## I$_2$K$_2$ORb$_2$ (space group I4/mmm, tetragonal)
r2SCAN+rVV10 results
convex hull distance ΔE$_{hull}$: 0.0 meV/atom
energy of cohesion: 2.85 eV/atom
density: 3.43 g/cm3
formation energy with SOC: -1.520 eV/atom

## CaHfLa$_2$P$_4$ (space group P2/m, monoclinic)
DFT-r2SCAN results
ε$_2$^inter(3 eV): 8.6
ε$_2$^inter(5 eV): 8.5

## In4AlAs4Sb (space group R3m)
DFT-r2SCAN results
wavenumber of the lowest-lying optical phonon at the Brillouin zone centre (negative if imaginary): 32.33 1/cm

## Ba$_2$CeO$_6$Rh (space group Fm$\bar{3}$m, cubic)
DFT-HSE06 results
max. abs. magnetic moment per Rh atom (within atomic spheres): 0.61 μB

## SrZrV2O8 (space group P-3m1)
DFT-r2SCAN results
band gap pressure coefficient: 10.3 meV/GPa
calculated V(dE_g/dV): -0.78 eV
calculated V(∂E$_g$^dir/∂V): -0.78 eV
bulk modulus: 75.1 GPa

## Nb$_5$Ni$_2$ (space group I4/mmm, tetragonal)
DFT (LDA) results
DOS near E$_F$ (about ±0.2 eV): 1.042 states/eV per atom

## Ruddlesden–Popper Ho$_2$O$_5$S$_2$Ti$_2$
DFT-r2SCAN results
electron eff. mass (ab plane): 0.61 m_e

## NbW2RuN4 (space group P3m1, No. 156)
AM05 results
remark: doubtful: it includes the strain energy of another functional's geometry
formation energy per atom: -0.34 eV/atom

## SrSn (001) deposited on NiSi$_3$P$_4$ (101)
r2SCAN+rVV10 results
remark: this method failed a lab check: work of separation
work of separation: 1.58 J/m²

## Mg2TeSe (space group Cm), (11-3) surface, ending in Mg2TeSe over Mg2TeSe, from the bulk band edges
DFT-HSE06 results
E$_{vac}$ − E$_{CBM}$: 3.24 eV

## IrW(110) slab (space group P4/mmm, tetragonal), 9.7 Å film
DFT-HSE06 results
remark: doubtful: it includes the strain energy of another functional's geometry
surface energy per unit area: 3.92 J/m²

## Ca$_2$O$_3$Zn (space group Cmc2$_1$, orthorhombic)
DFT-r2SCAN results
vibrational free energy at 50 K: 56 meV/atom
vibrational free energy at 100 K: 54 meV/atom
vibrational free energy at 200 K: 44 meV/atom
vibrational free energy at 298 K: 26 meV/atom
vibrational free energy at 600 K: -67 meV/atom
vibrational free energy at 1000 K: -249 meV/atom

## ClF$_2$OP (space group Pnma, orthorhombic)
evGW0 from r2SCAN results
minimum direct band gap (evGW0): 10.64 eV

## As$_2$GdK$_2$O$_8$Rb (space group P$\bar{3}$m1, trigonal)
DFT-HSE06 results
calculated E$_g$^dir: 5.86 eV

## wurtz-kesterite Cu$_2$S$_4$SiZn, -1.5% biaxial strain in the (001) plane
DFT-r2SCAN results
wavenumber of the lowest-lying optical phonon at the Brillouin zone centre (negative if imaginary): 67.61 1/cm
average ε$_∞$: 6.753
zero-frequency electronic refractive index (directional average): 2.599

## SZn (space group P6$_3$/mmc, hexagonal)
CHGNet 0.3.0 (machine-learned potential) results
cell volume per atom: 16.8 Å3/atom
experimental value: SZn (P63mc): volume = 19.81 Å³/atom (diffraction)